{"compound": "RbCoF3 (rubidium cobalt fluoride)", "space_group": "Cmcm, no. 63", "experimental value": "RbCoF3 (Pm-3m): electronic permittivity = 2.18 (infrared reflectivity fit), refractive index = 1.504 (powder, at 589 nm, grain immersion)", "method": "DFT-HSE06", "electronic dielectric constant": 2.30, "index of refraction": 1.52, "birefringence magnitude": 0.009, "normal-incidence reflectance below the band gap": 0.042, "clamped-ion polarisability [Å³ per formula unit]": 5.26}
{"compound": "rubidium gold telluride (RbAuTe)", "space_group": "Pmma, no. 51", "method": "DFT-HSE06", "electronic dielectric constant": 5.80, "index of refraction": 2.41, "birefringence magnitude": 0.936, "normal-incidence reflectance below the band gap": 0.171, "clamped-ion polarisability [Å³ per formula unit]": 15.6}
{"compound": "BaCuTeF", "space_group": "P4/nmm", "method": "DFT-HSE06", "electronic dielectric constant": 5.67, "index of refraction": 2.38, "birefringence magnitude": 0.406, "normal-incidence reflectance below the band gap": 0.167, "clamped-ion polarisability [Å³ per formula unit]": 13.4}
{"compound": "strontium zinc phosphide (Sr2ZnP2)", "space_group": "Cmc21, no. 36", "method": "DFT-HSE06", "electronic dielectric constant": 7.85, "index of refraction": 2.80, "birefringence magnitude": 0.067, "normal-incidence reflectance below the band gap": 0.225, "clamped-ion polarisability [Å³ per formula unit]": 20.7}
{"compound": "SrCrO4", "space_group": "I41/a", "experimental value": "SrCrO4 (P21/c): refractive index = 2.01", "method": "DFT-HSE06", "electronic dielectric constant": 3.42, "index of refraction": 1.85, "birefringence magnitude": 0.015, "normal-incidence reflectance below the band gap": 0.089, "clamped-ion polarisability [Å³ per formula unit]": 8.84}
{"compound": "Ca(HF2)2", "space_group": "Fddd", "method": "DFT-HSE06", "electronic dielectric constant": 1.95, "index of refraction": 1.40, "birefringence magnitude": 0.069, "normal-incidence reflectance below the band gap": 0.027, "clamped-ion polarisability [Å³ per formula unit]": 4.23}
{"compound": "AsCrO6Sn", "space_group": "P42nm, no. 102", "method": "r2SCAN+U and HSE06", "electronic dielectric constant": 4.30, "ε_ionic": 7.63, "index of refraction": 2.07, "birefringence magnitude": 0.127, "normal-incidence reflectance below the band gap": 0.122, "clamped-ion polarisability [Å³ per formula unit]": 11.6}
{"compound": "Na2AuBi intermetallic", "space_group": "Cmcm, no. 63", "method": "r2SCAN and r2SCAN+rVV10", "electronic dielectric constant": 18.2, "ε_ionic": 7.91, "index of refraction": 4.27, "birefringence magnitude": 2.369, "normal-incidence reflectance below the band gap": 0.385, "clamped-ion polarisability [Å³ per formula unit]": 21.1}
{"compound": "cubic aluminum nitride", "space_group": "F-43m, no. 216", "experimental value": "electronic permittivity = 4.2 (zinc blende); AlN (wurtzite, P63mc): refractive index = 2.15 (300 K, infrared)", "method": "DFT-r2SCAN", "electronic dielectric constant": 4.26, "ε_ionic": 3.76, "index of refraction": 2.06, "birefringence magnitude": 0.000, "normal-incidence reflectance below the band gap": 0.120, "clamped-ion polarisability [Å³ per formula unit]": 2.59}
{"compound": "Ge2La3O14SbZn3", "space_group": "P321, no. 150", "method": "DFT-r2SCAN", "remark": "has imaginary modes", "electronic dielectric constant": 3.73, "index of refraction": 1.93, "birefringence magnitude": 0.012, "normal-incidence reflectance below the band gap": 0.101, "clamped-ion polarisability [Å³ per formula unit]": 35.8, "maximum polar-mode LO frequency ωLO [1/cm]": 794}
{"compound": "magnesium scandium indium selenide (MgScInSe3)", "space_group": "Cmcm, no. 63", "method": "DFT-HSE06", "electronic dielectric constant": 8.03, "index of refraction": 2.83, "birefringence magnitude": 0.046, "normal-incidence reflectance below the band gap": 0.229, "clamped-ion polarisability [Å³ per formula unit]": 25.1}
{"compound": "trirutile iron tellurate", "method": "DFT-HSE06", "electronic dielectric constant": 4.94, "index of refraction": 2.22, "birefringence magnitude": 0.140, "normal-incidence reflectance below the band gap": 0.144, "clamped-ion polarisability [Å³ per formula unit]": 13.2}
{"compound": "MgP4Si2Zn", "space_group": "I-4, no. 82", "method": "DFT-HSE06", "electronic dielectric constant": 8.17, "index of refraction": 2.86, "birefringence magnitude": 0.017, "normal-incidence reflectance below the band gap": 0.232, "clamped-ion polarisability [Å³ per formula unit]": 26.8}
{"compound": "francium silver fluoride (FrAgF5)", "space_group": "Immm, no. 71", "method": "r2SCAN shifted to the HSE06 gap", "electronic dielectric constant": 17.7, "static electronic birefringence": 4.961, "optical birefringence at 589 nm": 1.763, "energy at which direct absorption first reaches 1 per micrometre [eV]": 1.43, "calculated absorption edge offset above Eg [eV]": 0.07}
{"compound": "NiO10P2V2", "space_group": "P21/c, no. 14", "method": "r2SCAN+U and HSE06", "electronic dielectric constant": 3.63, "ε_ionic": 4.99, "index of refraction": 1.91, "birefringence magnitude": 0.196, "normal-incidence reflectance below the band gap": 0.097, "clamped-ion polarisability [Å³ per formula unit]": 18.9}
{"compound": "AsGa4P3", "space_group": "P-43m, no. 215", "method": "DFT-r2SCAN", "electronic dielectric constant": 9.82, "ε_ionic": 2.02, "index of refraction": 3.13, "birefringence magnitude": 0.000, "normal-incidence reflectance below the band gap": 0.266, "clamped-ion polarisability [Å³ per formula unit]": 29.7}
{"compound": "GeO9Rb2Si3", "space_group": "P63/m, no. 176", "method": "DFT-r2SCAN", "electronic dielectric constant": 2.73, "ε_ionic": 4.00, "index of refraction": 1.65, "birefringence magnitude": 0.012, "normal-incidence reflectance below the band gap": 0.060, "clamped-ion polarisability [Å³ per formula unit]": 17.2}
{"compound": "hexagonal barium titanate", "space_group": "P63/mmc, no. 194", "experimental value": "refractive index = 2.2 (hexagonal, mean index); BaTiO3 (P4mm): size of the birefringence = 0.07 (single crystal); BaTiO3 (tetragonal perovskite, P4mm): electronic permittivity = 5.3 (single crystal, ellipsometry)", "method": "DFT-r2SCAN", "remark": "has imaginary modes", "electronic dielectric constant": 5.45, "index of refraction": 2.33, "birefringence magnitude": 0.068, "normal-incidence reflectance below the band gap": 0.160, "clamped-ion polarisability [Å³ per formula unit]": 9.42, "maximum polar-mode LO frequency ωLO [1/cm]": 715}
{"compound": "monoclinic ferric arsenate", "space_group": "P21/c, no. 14", "method": "r2SCAN+U and HSE06", "electronic dielectric constant": 3.71, "ε_ionic": 5.92, "index of refraction": 1.93, "birefringence magnitude": 0.041, "normal-incidence reflectance below the band gap": 0.100, "clamped-ion polarisability [Å³ per formula unit]": 8.53}
{"compound": "post-perovskite MgGeO3", "space_group": "Cmcm", "experimental value": "MgGeO3 (phase not stated): refractive index = 1.741 (at 589 nm, least principal value)", "method": "DFT-HSE06", "electronic dielectric constant": 3.56, "index of refraction": 1.89, "birefringence magnitude": 0.093, "normal-incidence reflectance below the band gap": 0.094, "clamped-ion polarisability [Å³ per formula unit]": 5.00}
{"compound": "AgGeO5Sb", "space_group": "C2/c, no. 15", "method": "DFT-r2SCAN", "electronic dielectric constant": 3.96, "ε_ionic": 6.33, "index of refraction": 1.99, "birefringence magnitude": 0.059, "normal-incidence reflectance below the band gap": 0.109, "clamped-ion polarisability [Å³ per formula unit]": 12.1}
{"compound": "(VO)2F4·3H2O", "space_group": "C2/c, no. 15", "method": "DFT-HSE06", "electronic dielectric constant": 2.50, "index of refraction": 1.58, "birefringence magnitude": 0.063, "normal-incidence reflectance below the band gap": 0.051, "clamped-ion polarisability [Å³ per formula unit]": 12.4}
{"compound": "sodium calcium ruthenium oxide (NaCa3RuO6)", "space_group": "R-3c, no. 167", "method": "r2SCAN and HSE06", "electronic dielectric constant": 4.33, "ε_ionic": 11.8, "index of refraction": 2.08, "birefringence magnitude": 0.072, "normal-incidence reflectance below the band gap": 0.123, "clamped-ion polarisability [Å³ per formula unit]": 17.1}
{"compound": "zinc scandium gallium oxide (ZnScGaO4)", "space_group": "P2/m, no. 10", "method": "DFT-r2SCAN", "electronic dielectric constant": 4.01, "lowest zone-centre optical mode frequency [1/cm]": 106, "highest optical phonon frequency for q → 0 including the nonanalytic term [1/cm]": 714, "mean polar phonon frequency [1/cm]": 229}
{"compound": "copper tantalum fluoride (CuTaF6)", "space_group": "R-3, no. 148", "method": "DFT-r2SCAN", "electronic dielectric constant": 3.89, "ε_ionic": 4.23, "index of refraction": 1.97, "birefringence magnitude": 0.108, "normal-incidence reflectance below the band gap": 0.107, "clamped-ion polarisability [Å³ per formula unit]": 13.1}
{"compound": "KTaS5", "space_group": "P21/c", "method": "r2SCANh", "electronic dielectric constant": 5.12, "lowest zone-centre optical mode frequency [1/cm]": 19, "highest optical phonon frequency for q → 0 including the nonanalytic term [1/cm]": 534}
{"compound": "La2ZnCoO6", "space_group": "R-3", "method": "r2SCAN+U and HSE06", "electronic dielectric constant": 6.09, "ε_ionic": 20.4, "index of refraction": 2.47, "birefringence magnitude": 0.026, "normal-incidence reflectance below the band gap": 0.179, "clamped-ion polarisability [Å³ per formula unit]": 17.4}
{"compound": "KNbO3 (potassium niobate)", "space_group": "Amm2, no. 38", "experimental value": "electronic permittivity = 4.5 (single crystal, at 1060 nm, square of refractive index at 1.06 um), refractive index = 2.33 (at 633 nm), size of the birefringence = 0.1789 (orthorhombic, single crystal, at 532 nm)", "method": "DFT-HSE06", "electronic dielectric constant": 4.54, "index of refraction": 2.13, "birefringence magnitude": 0.148, "normal-incidence reflectance below the band gap": 0.130, "clamped-ion polarisability [Å³ per formula unit]": 8.41}
{"compound": "zinc silicate-V", "space_group": "Imma, no. 74", "experimental value": "refractive index = 1.75 (beta (modified spinel), at 589 nm, least principal value); Zn2SiO4 (β): size of the birefringence = 0.009 (at 589 nm)", "method": "DFT-r2SCAN", "electronic dielectric constant": 3.62, "ε_ionic": 8.10, "index of refraction": 1.90, "birefringence magnitude": 0.023, "normal-incidence reflectance below the band gap": 0.097, "clamped-ion polarisability [Å³ per formula unit]": 7.69}
{"compound": "B3H4Na3O8", "space_group": "Cc, no. 9", "method": "DFT-HSE06", "electronic dielectric constant": 2.25, "index of refraction": 1.50, "birefringence magnitude": 0.038, "normal-incidence reflectance below the band gap": 0.040, "clamped-ion polarisability [Å³ per formula unit]": 11.9}
{"compound": "Ba2OP2Zn2", "space_group": "C2/m, no. 12", "method": "DFT-r2SCAN", "electronic dielectric constant": 7.70, "ε_ionic": 13.9, "index of refraction": 2.77, "birefringence magnitude": 0.282, "normal-incidence reflectance below the band gap": 0.221, "clamped-ion polarisability [Å³ per formula unit]": 24.8}
{"compound": "NbNiGa intermetallic", "space_group": "F-43m, no. 216", "method": "DFT-r2SCAN", "electronic dielectric constant": 29.0, "ε_ionic": 7.54, "index of refraction": 5.38, "birefringence magnitude": 0.000, "normal-incidence reflectance below the band gap": 0.472, "clamped-ion polarisability [Å³ per formula unit]": 10.0}